DFT results

r²SCAN gives Pt substituting for Co in Fe3Co4Ge [P4/mmm] (1 in 16) a density of states within about 0.4 eV of the Fermi level of 0.392 states/eV per atom, a spin polarisation near the Fermi level of -25.66 %, a net spin moment of the cell of 63.07 μB and a largest spin moment on one atom of 3.195 μB.
optB86b-vdW predicts that rhombohedral Sb [R-3m] has a volume of 31.0 Å³/atom. When it is measured, the volume is 30.14 Å³/atom (diffraction).
GGA-PBEsol gives CsIBr [Cm] (Cm order with 25% unlike pairs) an energy relative to the Cm order with 100% unlike pairs of 10.46 meV/atom.
r²SCAN with HSE06 band edges predicts that the Co(Zn) defect in FO₃TaZn [P1̄] (growth conditions giving the lowest defect formation energy) (remark: further charges may be stable) has a formation energy with Fermi level in mid gap of 0.25 eV.
r²SCAN gives FLuS [R3̄m] a bulk over shear modulus of 2.07, a longitudinal sound speed of 4.66 km/s, a transverse sound speed of 2.53 km/s, a mean sound speed of 2.82 km/s, a Debye temperature of 318 K and a minimum lattice thermal conductivity of 0.78 W/(m K).
r²SCAN+rVV10 shifted to the HSE06 gap gives BrCsF [I4/mmm] a refractive index at long wavelengths of 1.77, an electronic permittivity of 3.13, a refractive index at 589 nm of 1.83, a birefringence at long wavelengths of 0.553, a birefringence at 589 nm of 0.661 and an onset of direct absorption at 1 per μm of 4.22 eV.
HSE predicts that L12 FeNi₃ has a volume of 11.2 Å³/atom. In the lab, FeNi3 (Pm-3m) shows a volume of 11.14 Å³/atom (diffraction).
r²SCAN gives a TiAl/Ga₂AsP(001) Schottky contact an interface energy of 0.44 J/m².
r²SCAN+rVV10 gives the As₈BeCd₂Zn (131) surface [C222] (remark: may be polar) a surface energy of 0.68 J/m2.
r²SCAN predicts that Ag₂LaSr₂ [P4/mbm] has a quadrupole coupling size (La) of 15.9 MHz, a highest NQR line (La) of 3.41 MHz, a field gradient Vzz (Ag) of -3.85 ×10²¹ V/m² and a field gradient's asymmetry (Ag) of 0.09.
r²SCAN gives MgNi₆Sc₅ [Immm] a resistivity times mean free path along worst axis of 12.0 ×10⁻¹⁶ Ω m².
r²SCAN gives AlGd₃S₇Zn [P6₃] an electrons per atom (filled shells, S 3p) of 4.8 and a band centre from the valence band top (filled shells, S 3p) of -2.04 eV.
r²SCAN predicts that AgCu₄Ga₃Y₂ [P4̄m2] has a formation energy of -0.37 eV/atom.
r²SCAN+rVV10 gives melt-quenched amorphous Si–Mg–La–K–O (21.1 at.% Si, 11.3 at.% Mg, 4.3 at.% La, 2.3 at.% K and 61 at.% O) (remark: a learned potential made the glass) an electronic dielectric constant of 2.58 and a static dielectric constant of 7.57.
r²SCAN+U predicts that MoNiO₆Sr₂ [I4/m] has a field gradient Vzz (Sr) of -3.50 ×10²¹ V/m², a field gradient's asymmetry (Sr) of 0.00, a quadrupole coupling size (Sr) of 25.8 MHz, a highest NQR line (Sr) of 4.31 MHz, a field gradient Vzz (Ni) of 0.61 ×10²¹ V/m² and a field gradient's asymmetry (Ni) of 0.01.
HSE06 + SOC gives mobile holes (h⁺) in Ag₂BInSe₄ [I4̄] a highest power factor over relaxation time (300 K) of 25 ×10¹⁰ W/(m K² s), a highest power factor over relaxation time (600 K) of 51 ×10¹⁰ W/(m K² s) and a highest power factor over relaxation time (900 K) of 64 ×10¹⁰ W/(m K² s).